{"compound": "triclinic C6H16F2N2O6SU", "space_group": "#2", "method": "r2SCAN+rVV10", "mean atomic volume [Å3/atom]": 9.0, "experiment": "volume = 9.26 Å³/atom (150 K, diffraction)"}
{"compound": "rhombohedral Sr3BiO6", "space_group": "#148", "system": "uniaxial strain ε = -0.5% along [0001]", "method": "r2SCAN", "strain energy per atom [meV atom⁻¹]": 0.177, "uniaxial stress (+ tensile, − compressive) [GPa]": -0.462}